DFT results

We ran the Hubbard-I limit (on PBEsol, with multiplets scaled to measurement) on La13Sm3Mg4Cu4 (space group R3m) and found that its Ln valence from DFT+Hubbard-I is 3.